DFT results

| compound | space group | case | functional | remark | result | expt. |
|---|---|---|---|---|---|---|
| YSc$_{3}$Zn$_{4}$ | #123 | - | DFT-r2SCAN | - | distance to the convex hull 14 meV atom⁻¹; E$_{coh}$ per atom 3.15 eV per atom; DOS(E$_{F}$) 0.82 per eV per atom; bare linear specific-heat coefficient γ$_{b}$ 15.52 mJ/(mol K²); calculated density 5.16 g cm⁻³ | - |
| AsB3O6 | C2 | - | DFT-r2SCAN | - | min. optical phonon freq. at Γ (imag. as negative) 111.8 1/cm; directionally averaged linear coefficient of thermal expansion (CTE) at 300 K 8.310 ppm/K; overall Grueneisen parameter (T = 300 K) 0.472; heat capacity at 300 K under constant pressure 138.3 J/(mol K); S_298.15 131.7 J/(mol K) | - |
| Li$_{2}$NiO$_{3}$ | #12 | (010) facet, 8.4-Å-thick slab | PBEsol+DMFT | - | Sommerfeld coefficient 24.198 mJ/(mol K²) | - |
| Cs$_{2}$TlZn$_{3}$F$_{12}$ | #166 | - | DFT-r2SCAN | - | distance to the convex hull 0.0 meV atom⁻¹; E$_{coh}$ per atom 3.51 eV per atom; DOS(E$_{F}$) 0.21 per eV per atom; bare linear specific-heat coefficient γ$_{b}$ 8.8 mJ/(mol K²); calculated density 5.05 g cm⁻³; ΔE$_{f}$ with SOC -2.477 eV per atom | - |
| La$_{5}$CoSn | #123 | - | PBEsol+DMFT | - | Sommerfeld coefficient 21.252 mJ/(mol K²) | - |
| Ni$_{2}$CuTe$_{6}$ | #12 | - | PBEsol+DMFT | - | Sommerfeld coefficient 12.753 mJ/(mol K²) | - |
| RuB | #71 | - | DFT-r2SCAN | - | distance to the convex hull 0.0 meV atom⁻¹; E$_{coh}$ per atom 6.60 eV per atom; DOS(E$_{F}$) 0.29 per eV per atom; bare linear specific-heat coefficient γ$_{b}$ 1.38 mJ/(mol K²); calculated density 9.06 g cm⁻³ | - |
| Y$_{2}$Cu$_{2}$O$_{5}$ | #12 | - | DFT-r2SCAN | - | phonon contribution to the entropy (T = 50 K) 13.5 J/(mol K); phonon contribution to the entropy (T = 100 K) 50.4 J/(mol K); phonon contribution to the entropy (T = 200 K) 130.5 J/(mol K); phonon contribution to the entropy (T = 298 K) 197.1 J/(mol K); phonon contribution to the entropy (T = 600 K) 336.6 J/(mol K); phonon contribution to the entropy (T = 1000 K) 447.3 J/(mol K) | Y2Cu2O5 (Pna21): standard entropy = 196.5 J/(mol K) (powder, 298.15 K, adiabatic calorimetry) |
| Fe6CN2 | P-31m | at 20 GPa | PBEsol+DMFT | - | Sommerfeld coefficient 61.839 mJ/(mol K²) | - |
| CdNiSnSe4 | I-4 | on the lattice of CdZnSnSe4 | PBEsol+DMFT | - | Sommerfeld coefficient 45.654 mJ/(mol K²) | - |
| MoSi$_{4}$C$_{5}$ | #156 | - | PBEsol+DMFT | - | Sommerfeld coefficient 3.60 mJ/(mol K²) | - |
| Sc₂CuB₆ | Pbam, #55 | - | DFT-r2SCAN | - | distance to the convex hull 8 meV atom⁻¹; E$_{coh}$ per atom 6.05 eV per atom; DOS(E$_{F}$) 0.29 per eV per atom; bare linear specific-heat coefficient γ$_{b}$ 6.12 mJ/(mol K²); calculated density 4.29 g cm⁻³ | - |
| Y$_{4}$PtAl | #216 | - | DFT-r2SCAN | - | distance to the convex hull 0.0 meV atom⁻¹; E$_{coh}$ per atom 4.97 eV per atom; DOS(E$_{F}$) 0.92 per eV per atom; bare linear specific-heat coefficient γ$_{b}$ 12.96 mJ/(mol K²); calculated density 6.08 g cm⁻³; ΔE$_{f}$ with SOC -0.675 eV per atom | - |
| Fe2IrSi | F-43m | - | r2SCAN, harmonic, at constant volume | - | harmonic vibrational heat capacity at 298 K calculated with r2SCAN 90.0 J/(mol K) | - |
| ScV$_{2}$Al$_{4}$ | #139 | - | PBEsol+DMFT | - | Sommerfeld coefficient 10.290 mJ/(mol K²) | - |
| Lu$_{2}$IrGe$_{2}$ | #12 | - | r2SCAN, quasi-harmonic to first order, at constant pressure, with the electrons' part, if any | - | C$_{P}$ (r²SCAN, T = 300 K) 123.0 J/(mol K) | - |
| ZrSnSe2 | R-3m | - | r2SCAN+rVV10 | - | distance to the convex hull 142 meV atom⁻¹; E$_{coh}$ per atom 4.75 eV per atom; DOS(E$_{F}$) 0.49 per eV per atom; bare linear specific-heat coefficient γ$_{b}$ 4.60 mJ/(mol K²); calculated density 5.78 g cm⁻³; ΔE$_{f}$ with SOC -1.033 eV per atom | - |
| Y$_{2}$CoGa$_{8}$ | #123 | - | DFT-r2SCAN | - | distance to the convex hull 21 meV atom⁻¹; E$_{coh}$ per atom 3.72 eV per atom; DOS(E$_{F}$) 0.33 per eV per atom; bare linear specific-heat coefficient γ$_{b}$ 8.5 mJ/(mol K²); calculated density 6.77 g cm⁻³ | - |
| RbNdW$_{2}$O$_{8}$ | #15 | - | DFT-r2SCAN | - | phonon contribution to the entropy (T = 50 K) 25 J/(mol K); phonon contribution to the entropy (T = 100 K) 79 J/(mol K); phonon contribution to the entropy (T = 200 K) 182 J/(mol K); phonon contribution to the entropy (T = 298 K) 265 J/(mol K); phonon contribution to the entropy (T = 600 K) 443 J/(mol K); phonon contribution to the entropy (T = 1000 K) 588 J/(mol K) | - |
| NiRu$_{2}$IrAl$_{4}$ | #166 | - | DFT-r2SCAN | - | distance to the convex hull 7 meV atom⁻¹; E$_{coh}$ per atom 5.71 eV per atom; DOS(E$_{F}$) 0.17 per eV per atom; bare linear specific-heat coefficient γ$_{b}$ 3.20 mJ/(mol K²); calculated density 9.04 g cm⁻³; ΔE$_{f}$ with SOC -0.855 eV per atom | - |
| GeAs$_{2}$Te$_{4}$ | #62 | - | r2SCAN+rVV10 | - | phonon contribution to the entropy (T = 50 K) 58.1 J/(mol K); phonon contribution to the entropy (T = 100 K) 140.7 J/(mol K); phonon contribution to the entropy (T = 200 K) 248.5 J/(mol K); phonon contribution to the entropy (T = 298 K) 315.7 J/(mol K); phonon contribution to the entropy (T = 600 K) 436.1 J/(mol K); phonon contribution to the entropy (T = 1000 K) 525.0 J/(mol K) | - |
| Ti$_{4}$IrPd | #123 | - | DFT-r2SCAN | - | distance to the convex hull 6 meV atom⁻¹; E$_{coh}$ per atom 5.60 eV per atom; DOS(E$_{F}$) 0.53 per eV per atom; bare linear specific-heat coefficient γ$_{b}$ 7.44 mJ/(mol K²); calculated density 8.70 g cm⁻³; ΔE$_{f}$ with SOC -0.608 eV per atom | - |
| SrPt$_{2}$GaGe | #129 | - | DFT-r2SCAN | - | distance to the convex hull 15 meV atom⁻¹; E$_{coh}$ per atom 4.86 eV per atom; DOS(E$_{F}$) 0.42 per eV per atom; bare linear specific-heat coefficient γ$_{b}$ 4.95 mJ/(mol K²); calculated density 10.42 g cm⁻³; ΔE$_{f}$ with SOC -0.857 eV per atom | - |
| Sc3SnC | Pm-3m | - | DFT-r2SCAN | - | heat capacity at constant pressure (T = 300 K) 110.5 J/(mol K); mass-specific heat capacity at 300 K 0.417 J/(g K); electronic part of the specific heat 1.5 J/(mol K) | - |
| RhIrTaO6 | P42nm | - | DFT-r2SCAN | - | distance to the convex hull 45 meV atom⁻¹; E$_{coh}$ per atom 5.91 eV per atom; DOS(E$_{F}$) 0.04 per eV per atom; bare linear specific-heat coefficient γ$_{b}$ 0.81 mJ/(mol K²); calculated density 9.56 g cm⁻³; ΔE$_{f}$ with SOC -1.747 eV per atom | - |
| InGeF$_{7}$ | #4 | - | DFT-r2SCAN | - | Cv (T = 50 K) 31.5 J/(mol K); Cv (T = 100 K) 83.7 J/(mol K); Cv (T = 200 K) 150.3 J/(mol K); Cv (T = 298 K) 181.8 J/(mol K); Cv (T = 600 K) 211.5 J/(mol K); Cv (T = 1000 K) 219.6 J/(mol K) | - |
| Ag$_{2}$V$_{3}$S$_{6}$Se | #189 | (10$\bar{1}$0) facet, 9.4-Å-thick slab | PBEsol+DMFT | - | Sommerfeld coefficient 43.46 mJ/(mol K²) | - |
| amorphous B51C49 at 1.772 g/cm³ | - | - | r2SCAN+rVV10 | a learned potential made the glass | phonon contribution to the entropy at 300 K 0.929 k_B per atom; E$_{ZPE}$ 134 meV atom⁻¹ | - |
| ZrNiZn$_{2}$ | #63 | - | DFT-r2SCAN | - | distance to the convex hull 23 meV atom⁻¹; E$_{coh}$ per atom 3.68 eV per atom; DOS(E$_{F}$) 0.60 per eV per atom; bare linear specific-heat coefficient γ$_{b}$ 5.64 mJ/(mol K²); calculated density 7.75 g cm⁻³ | - |
| CrU$_{2}$N$_{3}$ | #71 | - | DFT-r2SCAN | - | distance to the convex hull 27 meV atom⁻¹; E$_{coh}$ per atom 6.16 eV per atom; DOS(E$_{F}$) 0.69 per eV per atom; bare linear specific-heat coefficient γ$_{b}$ 9.78 mJ/(mol K²); calculated density 12.16 g cm⁻³; ΔE$_{f}$ with SOC -1.395 eV per atom | - |
| Co$_{2}$Pt | #164 | -1% biaxial strain parallel to (0001) | PBEsol+DMFT | - | Sommerfeld coefficient 45.42 mJ/(mol K²) | - |
| Zr$_{26.4}$La$_{8.3}$O$_{65.3}$ glass | - | - | r2SCAN+rVV10 | a learned potential made the glass | phonon contribution to the entropy at 300 K 2.44 k_B per atom; E$_{ZPE}$ 64.1 meV atom⁻¹ | - |